Calculated properties

At the r2SCAN+SOC level, conduction electrons in La2MgO6Sn (R-3) shows a Seebeck coefficient at 600 K (doping 1e+18 per cm³) of -782 μV/K, a Seebeck coefficient at 600 K (doping 1e+19 per cm³) of -584 μV/K, a Seebeck coefficient at 600 K (doping 1e+20 per cm³) of -388 μV/K and a Seebeck coefficient at 600 K (doping 1e+21 per cm³) of -210 μV/K. According to DD-RSH-CAM, interstitial H in BaSn(PO4)2 (C2/m) has a transition level above valence band (+1/-1) of 6.31 eV and a transition level below conduction band (+1/-1) of 2.20 eV. According to evGW0@r2SCAN, C2H3AuClN (P21/m) (under 1.5 GPa) has a calculated smallest direct gap of 5.799 eV. At the PBEsol level, sodium substituting for platinum (site 3 of 3) in tetragonal AlPt3 (P4/mbm) (with 8.33% sodium) shows a density of states within about 0.4 eV of the Fermi level of 0.459 states/eV per atom. At the r2SCAN+rVV10 level, titanium(0001) in contact with yttrium orthovanadate (100) shows a spacing of 0.97 Å. At the PBEsol+DMFT at 600 K with a fixed double counting, paramagnetic level, Fe4MnTi (P3m1) (double counting: fixed, bands: pbesol, kelvin: 600) shows a paramagnet's gap by DMFT of 0.0 eV, a paramagnet's largest lasting local moment along one axis by DMFT of 3.13 μB and a largest instantaneous local moment along one axis by DMFT of 3.40 μB. According to BLYP, O6RuTi2 (P312) has a density of states within about 0.2 eV of the Fermi level of 0.391 states/eV per atom, a spin polarisation near the Fermi level of -56.46 % and a largest spin moment on one atom of 1.145 μB. At the r2SCAN level, double hexagonal close-packed lanthanum (10-10) (outermost layer half a layer of La, subsurface La) shows a surface energy of 0.84 J/m2. At the LDA level, PbCd2ZnSe4 (P1) (P1 order with 54% unlike pairs) (remark: doubtful: it includes the strain energy of another functional's geometry) shows a formation energy of -0.46 eV/atom. According to r2SCAN, the (210) surface of cubic perovskite SrCoO3 (Pm-3m) (ending in half a plane of SrO over CoO2) has a surface energy of 0.98 J/m2. At the r2SCAN level, AlCa2O6Sb (P21/c) shows a strongest infrared line of 373 cm-1, a strongest infrared line's intensity of 753 km/mol, a total infrared intensity of 7913 km/mol and a highest polar longitudinal frequency of 787 cm-1. According to r2SCAN, Cu3Ag (P21/m) has an interband ε2 (3 eV) of 6.0 and an interband ε2 (5 eV) of 4.6. At the vdW-DF-cx level, rutile SnO2 (P42/mnm) shows an elastic constant C33 of 398 GPa, an elastic constant C44 of 89.4 GPa and an elastic constant C66 of 192 GPa. Measurements on SnO2 (P42/mnm) find a C33 of 449.6 GPa (cassiterite (rutile structure), 298 K), a C44 of 103.1 GPa (single crystal, 300 K) and a C66 of 207.4 GPa (single crystal). At the OFR2 level, Ti5W (P-1) shows a volume of 16.6 Å³/atom. According to r2SCAN+rVV10, In2SnTe4U (P2/m) has a nearest neighbours (U–Te) of 3.11 Å, a nearest neighbours (Sn–Te) of 3.19 Å and a nearest neighbours (In–Te) of 3.24 Å. At the r2SCAN level, SmMgTl (P-62m) shows an absorption of a small sphere in water (400 to 700 nm) of 15 μm²/μm³ and an absorption of a small sphere in water (700 to 1350 nm) of 3.6 μm²/μm³. At the r2SCAN+rVV10 level, Sb-121 Mossbauer data on SbSeY3 (Pnma) shows an isomer shift against InSb (Sb) of 1.69 mm/s, a quadrupole coupling (Sb) of 4.87 mm/s, a field gradient Vzz (Sb) of -11.1 ×10²¹ V/m² and a field gradient's asymmetry (Sb) of 0.72. At the HSE06 level, YAg2ScS4 (P2/m) shows a calculated least direct gap of 2.58 eV and a calculated band gap with spin-orbit coupling of 2.50 eV. At the r2SCAN level, Ca4TaN4 (P-1) (at 600 K) shows a lattice thermal conductivity of 2.6 W/(m K), an isotopically pure lattice thermal conductivity of 2.6 W/(m K), a lattice thermal conductivity in 100 nm grains of 2.1 W/(m K), a lattice thermal diffusivity of 1.1 mm²/s, an isochoric heat capacity of 2.37 MJ/(m³ K) and a heat capacity weighted anharmonic linewidth percent of frequency of 4.3. According to HISS, CrTa2 (001) (I4/mmm) (4.8-Å-thick slab) has a calculated band gap of 0.00 eV. According to r2SCAN+rVV10, La2PbSb (Cmcm) has a formation energy of -1.15 eV/atom. According to r2SCAN+SOC, free holes in La5NO2S4 (C2/m) has a highest power factor over relaxation time (300 K) of 5.7 ×10¹⁰ W/(m K² s), a highest power factor over relaxation time (600 K) of 7.3 ×10¹⁰ W/(m K² s) and a highest power factor over relaxation time (900 K) of 7.9 ×10¹⁰ W/(m K² s). According to PBEsol, cubic thallium(III) oxide has a lattice constant a of 10.600 Å. When it is measured, a = 10.536 Å (diffraction). According to r2SCAN, RaPbGe (Pnma) has a magnetic moment of 0.00 μB/atom. According to DD-RSH-CAM, N2NbO4Sr2Ta (P4cc) (under 5 GPa) has a calculated band gap of 3.21 eV. According to PBEsol+SOC, NaCl-type thulium arsenide (110) (6.1-Å-thick slab) has a magnetic moment of 0.68 μB/atom. At the r2SCANh level, zinc-blende aluminum arsenide (F-43m) shows a volume of 22.8 Å³/atom. In the lab, AlAs (F-43m) shows a volume of 22.67 Å³/atom (diffraction). According to r2SCAN, CaMnIn5 (P4/mmm) has a lattice constant a of 4.706 Å and a lattice constant c of 7.674 Å. According to r2SCAN, Ba5MgSr2Zn2 (P4/mbm) has a mean Bader charge (Ba) of 0.83 e, a mean Bader charge (Mg) of -1.43 e and a mean Bader charge (Zn) of -1.60 e. At the PBEsol level, Ge2NiPd (P4mm) (same cell size and shape as PdNiSi2) shows a density of states within about 0.2 eV of the Fermi level of 0.281 states/eV per atom and a mean Fermi velocity of 6.699 10⁵ m/s. At the r2SCAN level, Eu5S12Zr3 (P-62m) shows a states at the Fermi level of 0.94 per eV per atom. According to PET-OMat-S (machine-learned potential), CsFeMnO6 (P-31c) (remark: not the ground state) has a shear modulus (Hill average) of 15.43 GPa, a Young's modulus (Hill average) of 41.15 GPa, a highest zone-centre vibration of the computed cell of 563.3 cm⁻¹, an energy relative to the P-31m order of 14.00 meV/atom, a Poisson's ratio (Hill average) of 0.333 and a longitudinal speed of sound in a polycrystal of 4.005 km/s.